r2SCAN meta-GGA predicts that tetragonal FeCoPdPt in I-4m2 has a reflectance (450 nm) of 62 %, a reflectance (550 nm) of 64 %, a reflectance (633 nm) of 65 % and a reflectance (650 nm) of 65 %. DFT (PBEsol) gives PtPdNi2 in P4/mmm a lattice constant a of 3.775 Å and a lattice constant c of 3.570 Å. r²SCAN+rVV10 gives glassy antimony-tellurium-selenium (59 at.% Sb, 23 at.% Te and 18 at.% Se) (remark: a learned potential made the glass) a mean Born charge (Sb) of 1.79 e, a mean Born charge (Se) of -2.89 e and a mean Born charge (Te) of -2.47 e. Measurements on HfAl3 (I4/mmm) find a = 3.988, c = 17.14 Å (powder X-ray diffraction). optB86b-vdW predicts that D023 hafnium trialuminide in I4/mmm has a lattice constant a of 3.985 Å and a lattice constant c of 17.129 Å. Experiment gives InP (F-43m) a band gap of 1.35 eV (cubic (-43m)). QSGW predicts that zinc-blende InP in F-43m has a least direct gap by QSGW of 1.61 eV. r2SCAN meta-GGA gives Suzuki-type Na$_6$CdCl$_8$ a strongest infrared line of 171 cm-1, a strongest infrared line's intensity of 1434 km/mol, a total infrared intensity of 1800 km/mol and a highest polar longitudinal frequency of 253 cm-1. rSCAN gives cubic ordered Mg$_{0.75}$Cd$_{0.25}$Te in P-43m an energy of formation of -0.9 eV/atom. r²SCAN+U gives Ag4Ni3Sb2O10 in C2/m (at 600 K) a lattice thermal conductivity (a) of 4.9 W/(m K), a lattice thermal conductivity (b) of 4.6 W/(m K) and a lattice thermal conductivity (c) of 8.5 W/(m K). r²SCAN+rVV10 gives In5P3S3 in Pmm2 a band centre from the valence band top (filled shells, S 3p) of -2.39 eV. r²SCAN+rVV10 predicts that monoclinic LaSbS$_3$ in P2$_1$/c has an electrons per atom (filled shells, S 3p) of 4.7 and a band centre from the valence band top (filled shells, S 3p) of -2.46 eV. r²SCAN, on the structure from HSEsol, of the electrons alone, at long wavelengths predicts that InAl3Sb4 in P-43m has a refractive index in r2SCAN of 3.293 and a birefringence in r2SCAN of 0.000. DFT (PBEsol) predicts that Nb2Ni in I4/mcm (+1.6% biaxial strain in the (100) plane) (remark: without LO-TO splitting) has a top optical phonon of 293 cm-1. derived from VASP (r²SCAN) and from the RPA on formation and cohesion (on r²SCAN's orbitals) gives orthorhombic SRO (SrRuO$_3$) in Pnma an excess of the RPA's formation energy over the functional's of 0.11 eV per atom. r2SCAN meta-GGA predicts that tetragonal Ta$_5$Ga$_3$ in I4/mcm has a rms displacement along one axis at 0 K (Ta) of 0.029 Å and a rms displacement along one axis at 0 K (Ga) of 0.037 Å. r²SCAN+rVV10 gives rhombohedral PdPtTe$_3$ in R-3m a mean Bader charge (Pd) of -0.17 e, a mean Bader charge (Pt) of -0.46 e and a mean Bader charge (Te) of 0.21 e. SevenNet-0 (machine-learned potential) predicts that cubic LiYbRhSb in F-43m has a longitudinal speed of sound in a polycrystal of 3.692 km/s, a transverse speed of sound in a polycrystal of 1.799 km/s and an elastic Debye temperature of 229.1 K. r²SCAN+rVV10 predicts that Ni substituting for Al in β-Al2TiO5 in Cmcm (1 in 12) has a net spin moment of the cell of 3 μB and a largest spin moment on one atom of 2.007 μB. DD-RSH-CAM predicts that P on Si's site in BaSiO3 in R-3m (site 3b at 0 0 0.5) has a transition level above valence band (+1/-1) of 5.14 eV and a transition level below conduction band (+1/-1) of 1.74 eV. r2SCAN meta-GGA gives monoclinic Sr$_3$Ni$_4$Zn$_2$ in C2/m a field gradient Vzz (Zn) of 7.24 ×10²¹ V/m², a field gradient's asymmetry (Zn) of 0.57, a quadrupole coupling size (Zn) of 21.4 MHz and a highest NQR line (Zn) of 6.07 MHz. DFT (PBEsol) predicts that a Zn atom occupying a Ga lattice site (site 1 of 3) in orthorhombic Sr$_2$Au$_3$Ga$_4$Sb in C222 (1 in 12) has a density of states within about 0.4 eV of the Fermi level of 0.399 states/eV per atom. r2SCAN meta-GGA gives monoclinic Y$_2$BiH$_3$ in C2/m a volume of 16 Å³/atom. r²SCAN+rVV10 predicts that rhombohedral ordered BaSe$_{0.5}$S$_{0.5}$ in R-3m (at 600 K) has a cubic forces at classical thermal displacements percent of harmonic of 27, a four phonon percent of heat carrying phonons scattering of 16 and a tunnelling percent of conductivity of 5. r2SCAN meta-GGA gives KP4N7 in Pnma a hydrostatic bulk modulus of 127 GPa. HSE06 hybrid DFT predicts that interstitial O in Ba3Ti2O7 in Fmm2 has a transition level above valence band (+1/0) of 0.85 eV, a transition level below conduction band (+1/0) of 3.02 eV, a transition level above valence band (0/-2) of 2.42 eV and a transition level below conduction band (0/-2) of 1.45 eV. r²SCAN+rVV10, from the optical spectrum predicts that orthorhombic Au$_4$InSb$_3$ in Cmmm has a plasma energy of the free electrons of 7.95 eV. r²SCAN + spin-orbit coupling predicts that electrons in CuBSeS in I212121 has a Seebeck coefficient at 600 K (doping 1e+18 per cm³) of -574 μV/K, a Seebeck coefficient at 600 K (doping 1e+19 per cm³) of -376 μV/K, a Seebeck coefficient at 600 K (doping 1e+20 per cm³) of -189 μV/K and a Seebeck coefficient at 600 K (doping 1e+21 per cm³) of -61 μV/K. MACE-MPA-0 (machine-learned potential) predicts that rock-salt tin arsenide in Fm-3m has a volume of 24 Å³/atom. r2SCAN meta-GGA gives tetragonal ordered Hf$_{0.25}$Ti$_{0.75}$Zn in P4/mmm a nearest neighbours (Ti–Zn) of 2.70 Å and a nearest neighbours (Hf–Zn) of 2.84 Å. r²SCAN with HSE06 band edges gives a P atom occupying a S lattice site in hexagonal gallium(III) sulfide (site 6a at 0.0 0.35 0.87) an emission width at 300 K (electron capture at charge 0) of 0.42 eV. r²SCAN+rVV10 gives amorphous C42B33H25 at 2.004 g/cm³ (remark: a learned potential made the glass; this method failed its lab check; its conductivities tend to be low) a Allen-Feldman thermal conductivity (600 K) of 1.77 W/(m K). r2SCAN meta-GGA gives MgPd6Ga5 in Cmmm a states at the Fermi level per eV per atom of its element (Pd 4d) of 0.23, a states at the Fermi level per eV per atom of its element (Ga 4s) of 0.094 and a states at the Fermi level per eV per atom of its element (Ga 4p) of 0.33. HSE06+D3(BJ) gives trigonal TiTaSnSe$_6$ in P3m1 an energy of formation of -0.8 eV/atom.